SrCa2CdBr8 in P2/m by HSE06 hybrid DFT -> theoretical band gap 4.45 eV
rhenium oxide (ReO3) in P6/mmm, #191, (10-10) facet, 12.3 Å film by OFR2 -> theoretical band gap 0.00 eV [experiment: bulk ReO3 (Pm-3m): band gap 0 eV (a metal, no gap)]
AlGaAsSb in P3m1, #156, at 8 GPa by TPSSh -> theoretical band gap 1.00 eV
In-Bi compound InBi, (010)-cut slab, about 8 Å thick (on the ordered crystal's own axes) by HSE06 hybrid DFT -> theoretical band gap 0.00 eV